Compound & Symmetry & Case & Method & Volume [Å³/atom] & measured \\
\hline
ordered In₀.₅Ga₀.₅Sb & P4̄m2 & periodic 2/2 multilayer & DFT (r2SCAN) & 31.9 & - \\
tephroite (Mn₂SiO₄) & - & - & HSEsol & 11.3 & volume = 11.62 Å³/atom (diffraction) \\